Calculated properties

At the DFT (r2SCAN) level, RaCo2P2 (I4/mmm, No. 139) shows a nearest neighbours (Co–P) of 2.20 Å and a nearest neighbours (Ra–P) of 3.42 Å.
At the DFT (r2SCAN) level, Ag2P2O7 (C2/c, No. 15) shows an energy above hull of 0.0 meV/atom, a cohesive energy of 4.52 eV/atom and a density of 4.37 g/cm³.
At the DFT (r2SCAN) level, La4CoAg (C2/c, No. 15) shows a states at the Fermi level of 0.91 per eV per atom.
At the rev-vdW-DF2 level, SnSeTe (P-3m1, No. 164) shows an energy of formation of -0.1 eV/atom.
At the r²SCAN+rVV10 level, C12H14Cl2N2Sn (P2_1/c, No. 14) shows a mean Bader charge (N) of -1.37 e, a mean Bader charge (H) of 0.08 e, a mean Bader charge (Sn) of 1.90 e, a mean Bader charge (C) of 0.10 e and a mean Bader charge (Cl) of -0.72 e.
According to DFT (r2SCAN), TaNiSi (F-43m, No. 216) has a lattice constant a of 5.630 Å, a density of 9.965 g/cm³, a mean distance to the nearest neighbour of 2.438 Å and a mean distance from Ni to its 8 nearest neighbours of 2.438 Å.
According to hybrid DFT (HSE06), Gd3Sc5O12 (Ia-3d, No. 230) has a calculated least direct gap of 5.57 eV.
At the phonons at Γ and the response to a field (r²SCAN+rVV10) level, Ge2SeS (P-1, No. 2) shows a static permittivity, as AMSET was given it of 18.6 and a polar phonon's effective energy of 30 meV.
At the hybrid DFT (HSE06) level, Li2MgHgF8 (Cmmm, No. 65) shows a calculated band gap of 1.4 eV.
According to DFT (r2SCAN), MgTi2O5 (Cmcm) has a volume of 13 Å³/atom. As measured, MgTi2O5 (Cmcm) has a volume of 11.37 Å³/atom (diffraction).
At the DFT (r2SCAN) level, HfSnO4 (I4_1md, No. 109) (at 300 kelvin) shows a median free path (heat carriers) of 67 nm, a median speed (heat carriers) of 3.2 km/s and a median lifetime (heat carriers) of 20 ps.
At the DFT (r2SCAN) level, BaY2Si3O10 (P2_1/m, No. 11) shows a nearest neighbours (Si–O) of 1.61 Å, a nearest neighbours (Y–O) of 2.20 Å and a nearest neighbours (Ba–O) of 2.70 Å.
According to DFT (r2SCAN), the (110) Ba2Rh surface (P4_2/mnm, No. 136) (10.1 Å thick) has a work function of 2.1 eV.
At the MS0 level, BaAgCuBi2 (P4/nmm) shows a density of states within about 0.2 eV of the Fermi level of 0.369 states/eV per atom.
According to DFT (r2SCAN), La3Ag2In2 (C2/m) has an interband ε2 (0.5 eV) of 65, an interband ε2 (0.75 eV) of 52, an interband ε2 (1 eV) of 37, an interband ε2 (1.25 eV) of 27, an interband ε2 (1.5 eV) of 23 and an interband ε2 (2 eV) of 14.
At the r²SCAN+rVV10 level, GaN(100) [F-43m] covered by Cr(100) [Im-3m] shows a shortest distance across of 1.99 Å and an interface dipole of -3.38 eV.